Ruthenium
Electron affinity: 101 kJ/mol

Manganese
Electron affinity: no stable anion

Tantalum
Electron affinity: 32 kJ/mol

Lead
Electron affinity: 34 kJ/mol